Simulation summary

1. Rh5Sr2B2 (space group R-3m): r2SCAN G-modulus 56.6 GPa, Young's modulus 149 GPa, negative ratio of transverse to axial strain 0.32, D_calc 8.38 g/cc, bulk modulus −V(∂P/∂V) 136 GPa, universal elastic anisotropy (AU) 0.57
2. In8Sn3Bi2 (space group C2/m): r2SCAN centroid of the occupied Sn 5p PDOS (EF = 0) -3.00 eV, 6s-projected electron count per Bi site in the occupied bands 1.7, centroid of the occupied Bi 6s PDOS (EF = 0) -10.74 eV, 6p-projected electron count per Bi site in the occupied bands 3.2, centroid of the occupied Bi 6p PDOS (EF = 0) -2.69 eV
3. Ba3O2(AsO4) (space group Cmc21): r2SCAN shifted to the HSE06 gap E_onset (direct absorption, α = 10/μm) 1.26 eV, limiting efficiency of a 0.5-micrometre-thick solar cell based on the direct absorption spectrum 29.7 %
4. GaPd2Sr2 (space group Immm): r2SCAN (remark: metallic, and in good metals electrons carry most of the heat) K/G 2.18, P-wave velocity VP 3.69 km s⁻¹, shear sound velocity 1.97 km s⁻¹, mean sound velocity vm 2.20 km s⁻¹, Debye temperature (ΘD) 226 K, minimal lattice thermal conductivity (k_min) 0.51 W/(m·K)
5. cubic InAs (110)/rock-salt MgO (100) interface: r2SCAN+rVV10 work of separation W_sep 0.31 J/m^2, minimum atom–atom distance between film and substrate 2.99 Å, interface dipole barrier 0.24 eV
6. BaSbSe2F (space group P-1), electrons: r2SCAN + spin-orbit coupling peak thermoelectric power factor per relaxation time at 300 K for a thermopower magnitude of 100 μV/K or more 5.9 ×10¹⁰ W/(m K² s), peak thermoelectric power factor per relaxation time at 600 K for a thermopower magnitude of 100 μV/K or more 24 ×10¹⁰ W/(m K² s)
7. Al6NaRb2F21 (space group C2), O_F center, site 4c at 0.03 0.65 0.29, in the growth that favours it most: r2SCAN with HSE06 band edges (remark: By its imaginary polar vibration the perfect crystal would distort at 0 K, and these numbers are for the undistorted form) formation energy with the Fermi level at midgap 1.30 eV
8. Cd3Hg4STe6 (space group R3m): r2SCAN formation energy per atom -0.35 eV per atom
9. Zn4CdMgSe6 (space group Pmm2): PET-OMat-S+D3(BJ) (machine-learned potential) cell volume per atom 24.1 Å3/atom
10. VTa2 (space group I4/mmm): r2SCAN+rVV10 cell volume per atom 16.4 Å3/atom
11. largely disordered MoPb on top of amorphous HfO2, with 4.5 O/nm² at the interface: r2SCAN with HSE06 band edges (remark: a learned potential made the glass; doubtful) p-SBH 3.377 eV
12. SnAl3Zn4La2 (space group P-4m2): r2SCAN interband imaginary permittivity ε″ at 3 eV 17, interband imaginary permittivity ε″ at 5 eV 7.5
13. SnSr4S5 (space group I4): r2SCAN+rVV10 formation energy per atom -2.07 eV per atom
14. V5Te4 (space group C2/m): HSE06 effective mass of holes mh along the highest-mass direction 0.94 m0, valence band DOS mass 0.28 m0, valence-band effective DOS at 300 K 3.7e+18 cm^-3
15. InIr5Sc4 (space group P4/mmm): r2SCAN real part of the dielectric function at 633 nm -5.5, optical dielectric constant (imaginary part, 633 nm) 16
16. HgMg4Se2Te3 (space group Imm2): r2SCAN (remark: without LO-TO splitting) ω_max(Γ) 296 1/cm
17. C13H19AlCl2N2 (space group C2/c): HSE06 calculated minimum direct band gap 4.66 eV, calculated Eg (with SOC) 4.66 eV
18. MnB (space group I41/amd): r2SCAN cell volume per atom 8.4 Å3/atom [measured: MnB (Pnma): volume = 8.59 Å³/atom (300 K, diffraction)]
19. Cu4MgY (space group F-43m), In in dilute solid solution: r2SCAN (remark: it replaces Mg) enthalpy of solution at saturation 0.05 eV, volume change 0.7 Å³ per solute atom
20. C4H10CuN2O4 (space group C2/m): r2SCAN+rVV10 2p-projected electron count per C site in the occupied bands 2.3, centroid of the occupied C 2p PDOS (E_VBM = 0) -5.90 eV, 2p-projected electron count per O site in the occupied bands 4.7, centroid of the occupied O 2p PDOS (E_VBM = 0) -3.91 eV
21. Ta2NiBa3O9 (space group P-3m1): r2SCAN+U upper limit of the phonon spectrum 823 1/cm, frequency of the uppermost LO branch as q → 0 814 1/cm, average phonon frequency 305 1/cm, Debye characteristic temperature from the first moment of the phonon spectrum 586 K, largest phonon band gap 51 1/cm, zero-point vibrational energy 56.8 meV/atom
22. C6H7N3O3 (space group P212121), V_N center, site 4a at 0.19 0.93 0.87: DD-RSH-CAM trap level Et − Ev (+/0) 2.20 eV, trap depth Ec − Et (+/0) 5.64 eV, trap level Et − Ev (0/−) 5.40 eV, trap depth Ec − Et (0/−) 2.44 eV
23. Ta2PdSe6 (space group C2/m): r2SCAN + spin-orbit coupling (remark: The undoped crystal's own electrons and holes change the coefficient by 10 μV/K or more up to 10²⁰ per cm³ at 300 K, up to 10²⁰ at 600 K and up to 10²¹ at 900 K, and the second set's often at heavier doping and lower temperature too. Those values, of which some even have their sign reversed, hang on the overlap, and on giving electrons and holes the same relaxation time. r2SCAN can close a real gap) intrinsic S at T = 300 K (DOS scattering model) 15 uV/K, intrinsic S at T = 600 K (DOS scattering model) 34 uV/K, intrinsic S at T = 900 K (DOS scattering model) 36 uV/K
24. Cr4MgCu2S8 (space group R-3m): r2SCAN (remark: without scattering by spins) κL along a at 300 K (BTE, r2SCAN) 2.64 W/(m·K), BTE-calculated b-direction phonon thermal conductivity κph at 300 K in r2SCAN 2.64 W/(m·K), phonon thermal conductivity along the c axis at 300 K from r2SCAN Boltzmann transport calculations 2.82 W/(m·K), κL (avg., isotopically pure, 300 K, r2SCAN-BTE) 2.72 W/(m·K), κL along the highest-κ direction at 300 K (r2SCAN, BTE) 2.82 W/(m·K)